Simulation summary

YbP (Fm-3m, cubic) by OFR2 -> formation energy from the elements -1.36 eV/atom
KCuO (I4/mmm), -1.5% biaxial strain in the (001) plane by DFT-PBEsol (remark: without LO-TO splitting) -> maximum zone-center phonon frequency (no LO-TO splitting) 620 cm-1
AgAl4 (R-3m, rhombohedral), -1.2% uniaxial strain along [1-100] by hybrid DFT (HSE06) -> N(E) within ~0.2 eV of EF 0.255 states/eV per atom, E_strained − E_unstrained 1.260 meV atom⁻¹, uniaxial stress (tension positive) -1.670 GPa
CrSCl (Pmmn) by r2SCAN+rVV10 -> barrier height for layer gliding 6.01 meV/Å²
BaAgInF6 (P312, trigonal) by DFT (r2SCAN) (remark: signs depend on the cell's orientation) -> second harmonic generation (SHG) coefficient d22 0.28 pm/V
CaPtSiGe2 (I4mm, tetragonal) by hybrid DFT (HSE06) -> minimum optical phonon frequency ω_min at the Γ point (imaginary modes negative) 105.9 cm-1
ordered Na0.5Li0.5CdF3 (R3, rhombohedral) by r2SCAN shifted to the HSE06 gap -> RI (long-wavelength limit) 1.48, electronic dielectric constant 2.20, refractive index at 589 nm 1.49, long-wavelength birefringence 0.011, 589 nm birefringence 0.011, Abbe number 69
YAuBi2 (I4/mmm, tetragonal) by r2SCAN+rVV10 -> ε′(633 nm) -5.1, imaginary part of the dielectric function at 633 nm 32
Sr2CaLa2Zr3O12 (P1) by DFT (r2SCAN) -> phononic thermal conductivity κph parallel to the crystallographic a axis at 300 K from the BTE at the r2SCAN level 1.65 W/(m K), b-axis lattice thermal conductivity at 300 K from the Boltzmann transport equation with r2SCAN 1.69 W/(m K), lattice thermal conductivity along the c axis at 300 K (BTE, r2SCAN) 1.74 W/(m K), Λ at κ_cum/κL = 0.5 (r2SCAN phonon BTE, 300 K) 19.1 nm, average lattice thermal conductivity κL at 300 K without isotope scattering (Boltzmann transport equation, r2SCAN) 1.69 W/(m K), r2SCAN BTE 4ph share of heat-carrying phonon scattering at T = 300 K 23.0 %
clinopyroxene CaZnGe2O6 (C2/c), Sb on Ge's site by r2SCAN with HSE06 band edges (remark: further charges may be stable) -> (+1/−1) level relative to the valence band maximum 3.42 eV, (+1/−1) level's depth below the conduction band minimum 1.08 eV
Sm16RuZn7Sb32 (I-42m, tetragonal) by r2SCAN+rVV10 (remark: 4f moments left out; the magnetic order is undecided) -> net spin moment 0.00 μ_B/atom
Ni2O(SO4) (I4_1/amd, tetragonal) by r2SCAN+U shifted to the HSE06 gap -> RI (long-wavelength limit) 1.80, electronic dielectric constant 3.25, refractive index at 589 nm 1.83, long-wavelength birefringence 0.007, 589 nm birefringence 0.003, Abbe number 41
CaLaAu2Zn2 (P-3m1, trigonal) by DFT (r2SCAN) -> DOS at EF with SOC 0.60 per eV per atom
Cu3TiO4 (Pnnm, orthorhombic) by r2SCAN+U -> nearest-neighbour Cu–O distance 1.84 Å, nearest-neighbour Ti–O distance 1.95 Å
Zr2NbVO8F2 (Cm) by hybrid DFT (HSE06) -> calculated electronic band gap 4.63 eV
GdCuMnGe2 (I-4m2, tetragonal), -1.2% biaxial strain in the (100) plane by SevenNet-l3i5 (machine-learned potential) -> minimum optical phonon frequency ω_min at the Γ point (imaginary modes negative) 83.44 cm-1
Ba4InTe5 (I4) by r2SCAN+rVV10 shifted to the HSE06 gap -> RI (long-wavelength limit) 2.99, electronic dielectric constant 8.91, refractive index at 589 nm 2.61, long-wavelength birefringence 0.795, 589 nm birefringence 0.377, E_onset (direct absorption, α = 1/μm) 0.58 eV
SrZnAsH (P3m1) by DFT-PBEsol -> minimum optical phonon frequency ω_min at the Γ point (imaginary modes negative) 121.4 cm-1
FePd3Cu2 (P4/mmm, tetragonal) by DFT (r2SCAN) -> density of states at the Fermi level 0.41 per eV per atom
Nb2PtS6 (C2/m, monoclinic) by r2SCAN+rVV10 -> number of 5d electrons per platinum atom in filled states 8.5, band center ε_5d − EF of occupied Pt states -3.58 eV, number of 4d electrons per niobium atom in filled states 3.9, number of 3p electrons per sulfur atom in filled states 4.4, band center ε_3p − EF of occupied S states -3.40 eV
FeOF (P2_1/c, monoclinic) by r2SCAN+U -> electron band mass 22.00 m0
CsPtUO6 (Imma, orthorhombic) by DFT (r2SCAN) -> calculated electronic band gap 0.00 eV
ordered Mg0.25Hg0.25Zn0.5S (I-42m, tetragonal), mercury vacancy, in the growth that favours it most by r2SCAN with HSE06 band edges (remark: further charges may be stable) -> defect formation energy at mid-gap 1.88 eV
Bi(0001) on NaTaO3(001) (orthorhombic perovskite structure) by r2SCAN+rVV10 -> metal–substrate distance 2.68 Å
YbPd (111) [Pm-3m]/cadmium selenide (10-10) [P6_3mc] interface by r2SCAN+rVV10 with HSE06 band edges (remark: this method failed a lab check: a barrier's change between two metals on one substrate) -> electron barrier height -0.02 eV, hole barrier height 1.48 eV
interface between Pt3Sn (111) and S-ended Ti2SC (0001) (211 MAX structure) by r2SCAN+rVV10 (remark: this method failed its lab check) -> reversible work per unit area to separate the interface into two free surfaces 1.61 J/m², work of adhesion Wad (at most 2γ_metal) 1.61 J/m², contact angle θ 93 deg
rutile ZnF2 (P42/mnm) by DFT (r2SCAN) -> principal EFG component Vzz at the Zn site 2.06 ×10²¹ V/m², EFG asymmetry parameter η at the Zn site 0.07, magnitude of the Zn quadrupole coupling constant 6.08 MHz, highest nuclear quadrupole resonance frequency of zinc 1.82 MHz, principal EFG component Vzz at the F site -8.38 ×10²¹ V/m², EFG asymmetry parameter η at the F site 0.40
BaSrMgSb2 (Cmc21), electrons by HSE06+SOC -> maximum power factor divided by relaxation time at 300 K 3.4 ×10¹⁰ W/(m K² s), maximum power factor divided by relaxation time at 600 K 9.1 ×10¹⁰ W/(m K² s)
β-(AlxGa1−x)2O3 (x = 0.625)/β-Al1.5In0.25Ga0.25O3 heterojunction, (001) orientation, at the in-plane lattice constant of β-Al0.5Ga1.5O3 by a dielectric-dependent hybrid+SOC (remark: this method failed a lab check: barrier for holes) -> valence band offset ΔEv (positive if lower in the second layer) 0.0729 eV
BaGaAl3 (I4mm) by DFT (r2SCAN) -> mean imaginary dielectric constant ε₂ due to interband transitions at wavelengths of 800 to 2500 nm 24
Ba2Cu2Cd2S5 (C2/m, monoclinic), -1% uniaxial strain along [001] by DD-RSH-CAM+SOC -> calculated lowest direct bandgap 2.705 eV; vs measured: unstrained Ba2Cu2Cd2S5 (C2/m): band gap = 2.21 eV (UV-vis diffuse reflectance)
Ta3VRu (C2/m) by DFT (r2SCAN) -> unsigned on-site spin magnetic moment (V, w/ SOC) 0.20 μ_B